Bulk modulus: theory against experiment

η′-Cu6Sn5: calculated: PBEsol 96.7 GPa; r²SCAN 94 GPa; LDA 107 GPa | expt.: 84.4 GPa (ultrasonic pulse-echo)
Re2C (P63/mmc): calculated: HSE06 450 GPa; PBE 402 GPa; r²SCAN 425 GPa | expt.: 375 GPa (single crystal, single-crystal XRD under compression); 405 GPa (powder XRD under compression)
rock-salt ThC: calculated: r²SCAN 139 GPa; MACE-MPA-0 (machine-learned potential) 137.8 GPa; PBEsol 140 GPa | expt.: 125 GPa; 109 GPa; 147 GPa (for a composition of about ThC₀.₉₅, at 300 K, by x-ray diffraction under pressure, on a powder)
BN (F-43m): calculated: LDA 401 GPa; PBEsol 386 GPa; PBE 372 GPa | expt.: 382 GPa (zincblende, angle-dispersive XRD); 369 GPa (cubic)
α-SrSi2: calculated: PBE 60.1 GPa; r²SCAN 63.29 GPa; PBEsol 62.5 GPa | expt.: 50.3 GPa (SrSi2 type)
eta-Fe5Si3: calculated: r²SCAN 180 GPa | expt.: 172 GPa (Synchrotron XRD to 96 GPa)
Ho2Si4CN6 (P21/c): calculated: r²SCAN 182 GPa | expt.: 162 GPa (nitridocarbidosilicate, powder, high-pressure experiment)
fluorite-type SrF2: calculated: PBEsol 73.54 GPa; PBE0 70 GPa; PBE 64.6 GPa | expt.: 74 GPa; 67 GPa
rock-salt SrO (Fm-3m): calculated: PBEsol 93.93 GPa; LDA 104.4 GPa; PBE 84.91 GPa | expt.: 88 GPa (ultrasonics)
cubic CaSiO3 perovskite (Pm-3m): calculated: HSE06 243.5 GPa; LDA 250.3 GPa; PBEsol 231.5 GPa | expt.: 236 GPa (cubic perovskite, 300 K, isothermal, compression); 232 GPa (perovskite, X-ray diffraction compression)
Fe3Al (Fm-3m): calculated: r²SCAN 150 GPa; PBE 171.4 GPa; LDA 204.3 GPa | expt.: 147 GPa (sound velocities); 136 GPa (298 K, isothermal); 144 GPa (single crystal, single-crystal elastic constants)
wurtzite InN (P63mc): calculated: B3LYP 130 GPa; PBE+D3(BJ) 128 GPa; LDA 144.4 GPa | expt.: 125.5 GPa (wurtzite, fitted with unusually high pressure derivative 12.7, angle-dispersive X-ray diffraction); 140 GPa (wurtzite, 300 K, adiabatic, derived from measured elastic constants)